{"formula": "LaS", "sg": "#194", "xc": "DFT (LDA)", "volume [Å³ per atom]": 24.6, "experiment": "LaS (Fm-3m): volume 24.24 Å³/atom (diffraction)"}
{"formula": "TlPbSCl", "sg": "Cmcm", "xc": "r²SCAN+rVV10", "density [g/cm³]": 7.14, "energy above competing phases [meV/atom]": 37, "cohesive energy [eV/atom]": 3.37}
{"formula": "B2AlP2Sb", "sg": "#156", "xc": "DFT-PBEsol", "remark": "doubtful: the gap is so narrow that the bands may be inverted", "hole mass (harmonic mean over directions) [m_e]": 0.284}
{"formula": "Ti3Nb2Ge3", "sg": "P3", "case": "interstitial He", "xc": "DFT-r2SCAN", "binding energy of one added He atom [eV]": -1.81, "volume that one added He atom takes up [Å³]": 4.5}
{"formula": "PtCu2Al", "sg": "#164", "xc": "DFT-r2SCAN", "density of states within about 0.2 eV of the Fermi level [states/eV per atom]": 0.396, "mean Fermi velocity [10⁵ m/s]": 6.379, "shear modulus (Hill average) [GPa]": 68.26, "Young's modulus (Hill average) [GPa]": 180.6, "elastic constant C11 [GPa]": 265.8, "elastic constant C12 [GPa]": 131.1}
{"formula": "B2NP", "sg": "P-4m2", "xc": "DFT (LDA)", "hole mass (harmonic mean over directions) [m_e]": 0.316}
{"formula": "ZrCuGe", "sg": "#62", "xc": "r²SCAN, from the Fermi surface", "mean plasma frequency [eV]": 3.14}
{"formula": "wurtzite BP", "sg": "#186", "case": "at 3 GPa", "xc": "PET-OMat-S+D3(BJ) (machine-learned potential)", "lowest optical phonon at the zone centre (negative if imaginary) [cm⁻¹]": 208.4, "mean lattice thermal conductivity at 300 K [W/(m K)]": 470.9, "lattice thermal conductivity across the c axis at 300 K [W/(m K)]": 498.8, "lattice thermal conductivity along the c axis at 300 K [W/(m K)]": 415.2, "mean lattice thermal conductivity at 300 K with a single isotope of each element [W/(m K)]": 522.0, "experiment": "BP (F-43m) at ambient pressure: thermal conductivity 490 W/(m K), thermal conductivity 350 W/(m K) (300 K), thermal conductivity 490 W/(m K) (295 K, time-domain thermoreflectance)"}
{"formula": "ordered Sn0.25Si0.75", "sg": "#156", "case": "-1% equibiaxial strain in (0001)", "xc": "DFT-PBEsol", "shear modulus (Hill average) [GPa]": 39.48, "Young's modulus (Hill average) [GPa]": 101.5, "elastic constant C11 [GPa]": 131.5, "elastic constant C12 [GPa]": 63.01, "elastic constant C13 [GPa]": 36.64, "elastic constant C33 [GPa]": 173.7}
{"formula": "Be2SiO4", "sg": "#74", "xc": "DFT-r2SCAN", "density [g/cm³]": 3.66, "energy above competing phases [meV/atom]": 213, "cohesive energy [eV/atom]": 6.17, "experiment": "Be2SiO4 (phenazite, R-3): density 3 g/cm³ (298 K)"}
{"formula": "InGaN2", "sg": "P3m1", "case": "+0.5% biaxial strain in the (10-10) plane", "xc": "DFT-PBE", "calculated band gap [eV]": 0.15, "experiment": "In0.5Ga0.5N (alloy, wurtzite, P63mc): band gap 1.75 eV (film, 295 K, optical absorption)"}
{"formula": "Li4CrF7", "sg": "F-43m", "xc": "r²SCAN+U", "energy of formation [eV per atom]": -3.12}